Calculated properties

tetradymite (Bi2Te2S) (space group R-3m, no. 166) was studied in r2SCAN+rVV10, where its density equals 7.33 g/cm³, its energy above competing phases equals -11 meV/atom and its cohesive energy equals 2.98 eV/atom. As measured, Bi2Te2S (R-3m) has a density of 7.3 g/cm³ (tetradymite, natural mineral).
HfTi2VO8 (space group Cmmm) (-1.6% biaxial strain in the (010) plane) was studied in PET-OMat-S (machine-learned potential), where its volume equals 10.8 Å³ per atom.
TiZr2N3 (space group I4/mmm, no. 139) (constrained to the HfZr2N3 lattice) was studied in PBEsol, where its resistivity times mean free path, ρλ (along c) equals 13.36 10⁻¹⁶ Ω m².
Within r2SCAN+rVV10, hexagonal BaBr2 (space group P-62m, no. 189) is found to have a density of 4.92 g/cm³, an energy above competing phases of -832 meV/atom and a cohesive energy of 4.28 eV/atom. Measurements on BaBr2 (Pnma) find a cohesive energy of 3.97 eV per atom. Measurements on BaBr2 (orthorhombic, Pnma) find a density of 4.886 g/cm³.
Within HSE06, Tl3AlTeI4 (space group P1, no. 1) is found to have a theoretical band gap of 2.19 eV.
Al2PN (space group P-4m2, no. 115) was studied in PBE, where its lowest optical phonon at the zone centre (negative if imaginary) equals 211.5 cm⁻¹.
Os2Zn2In (space group I4/mmm, no. 139) was studied in r²SCAN, where its bulk modulus equals 189 GPa.
Within revPBE, Li2O (space group Fm-3m, no. 225) is found to have a volume of 8.8 Å³ per atom. When Li2O (Fm-3m) is measured, the volume is 8.18 Å³/atom (diffraction).
PbInAlSe3 (space group P3m1, no. 156) was studied in optB86b-vdW, where its magnetic moment equals 0.00 μB per atom.
Within r²SCAN, Rb4Au7Sn2 (space group R-3m) is found to have a volume of 30.4 Å³ per atom. In the lab, it shows a volume of 29.88 Å³/atom (diffraction).
fcc Ca (space group Fm-3m, no. 225) (at 2 gigapascals) was studied in r²SCAN, where its theoretical band gap equals 0.00 eV. In experiments on Ca (fcc, Fm-3m) at ambient pressure, the band gap is 0 eV (a metal, no gap).
Within r²SCAN, AgZrS2 (space group P63/mmc) is found to have a density of 4.97 g/cm³ and a cohesive energy of 4.80 eV/atom.